Q: What does HSEsol give for PbCu2O2 (space group C2/c)?
A: The calculated band gap is 1.63 eV.
Measurements on it find a band gap of 1.7 eV (powder, optical measurement).

Q: What does hybrid DFT (HSE06) give for KCaP (space group #129)?
A: The calculated band gap is 2.47 eV.

Task: estimate the hybrid DFT (HSE06) result for MgZr3O4N2 (space group P1).
Answer: calculated band gap 4.09 eV

Q: What does hybrid DFT (HSE06) give for Rb3CaMn2F9 (space group P-3m1)?
A: The calculated band gap is 5.50 eV.

Q: What does hybrid DFT (HSE06) give for SrZnCl<sub>4</sub> (space group #88)?
A: The calculated band gap is 6.06 eV.

Q: What does DFT (r2SCAN) give for Ba<sub>6</sub>Ag<sub>5</sub>Ge (space group #71)?
A: The calculated band gap is 0.00 eV.

Task: estimate the hybrid DFT (HSE06) result for K<sub>2</sub>HgSnSe<sub>4</sub> (space group #121) (at 4 gigapascals).
Answer: calculated band gap 2.29 eV
When K2HgSnSe4 (tetragonal) at ambient pressure is measured, the band gap is 2.01 eV.

Q: What does DFT (r2SCAN) give for C15 HfFe<sub>2</sub>?
A: The calculated band gap is 0.00 eV.